Simulation summary

r2SCAN predicts that Fe3Ni2Cu3 (space group P4/mmm) has a compression modulus of 176 GPa.
r2SCAN predicts that IrPtGa2 (space group P4/mmm) has a compression modulus of 215 GPa.
PBEsol gives TaCu3Zn2 (space group P4/mmm) a compression modulus of 155 GPa.
r2SCAN predicts that Co3Si (space group Fm-3m) has a compression modulus of 225 GPa.
r2SCAN gives SrBiO2Br (space group Cmcm) a compression modulus of 43 GPa.
r2SCAN predicts that Cu2ZnGeTe2S2 (space group Fmm2) has a compression modulus of 65 GPa.
r2SCAN predicts that NZP-type NaZr2(AsO4)3 has a compression modulus of 83 GPa.
r2SCAN gives V5B6 (space group Cmmm) a compression modulus of 291 GPa.
r2SCAN gives ZrRh5 (space group Cmmm) a compression modulus of 241 GPa.
r2SCAN gives Ti2GeO6 (space group I4/m) a compression modulus of 166 GPa.
r2SCAN gives V2SiO4 (space group Cmmm) a compression modulus of 172 GPa.
PBEsol gives Cs2ZnSnSe4 (space group I-42m) a compression modulus of 22 GPa.
r2SCAN gives ScV2B6 (space group P6/mmm) a compression modulus of 220 GPa.
MACE-MPA-0 (machine-learned potential) predicts that Pt5Al6 (space group Immm) has a compression modulus of 166 GPa.
r2SCAN predicts that FePt8 (space group I4/mmm) has a compression modulus of 261 GPa.
r2SCAN predicts that Zr2IrAl3 (space group R-3m) has a compression modulus of 155 GPa.
r²SCAN+rVV10 predicts that HgBiAs (space group Cmcm) has a compression modulus of 42 GPa.
SCAN gives Ta2AlC MAX phase (space group P63/mmc) a compression modulus of 210 GPa. Measurements on it find a bulk modulus of 251 GPa (by compression in a diamond-anvil cell).
r2SCAN gives PbSO3 (space group Pnma) a compression modulus of 59 GPa.
r²SCAN+rVV10 predicts that Ba2LaSnSe5 (space group Cmc21) has a compression modulus of 36 GPa.
r2SCAN gives SmCu4Al8 (space group I4/mmm) a compression modulus of 113 GPa.
PET-OMat-S (machine-learned potential) gives Hg4SSe2Te (space group P-4m2) a compression modulus of 40 GPa.
PBEsol gives V5CrFe4 (space group P4/mmm) (remark: doubtful) a compression modulus of 242 GPa.
PBEsol gives Rb2PoBr6 (space group I4/m) a compression modulus of 11 GPa.
SevenNet-0 (machine-learned potential) predicts that HfTi3Ta4Cr4 (space group P2/m) has a compression modulus of 185 GPa.
r2SCAN gives Sc2Pd5Au (space group Pbam) a compression modulus of 161 GPa.
PBEsol predicts that NaCa3Ni2Co2N4 (space group Cmm2) has a compression modulus of 105 GPa.
r2SCAN gives La2AgAuCd (space group Cmmm) a compression modulus of 62 GPa.
r2SCAN gives SrGaC (space group C2/m) a compression modulus of 48 GPa.
r2SCAN predicts that 2H-CuAlO2 has a compression modulus of 188 GPa. When CuAlO2 (R-3m) is measured, the bulk modulus is 200 GPa (high-pressure X-ray diffraction).
r2SCAN gives Ni2B (space group C2/m) a compression modulus of 256 GPa. Experiment gives Ni2B (I4/mcm) a bulk modulus of 236.8 GPa (powder, high-pressure X-ray diffraction).
r²SCAN+U predicts that CoMnV4O12 (space group C2) has a compression modulus of 59 GPa.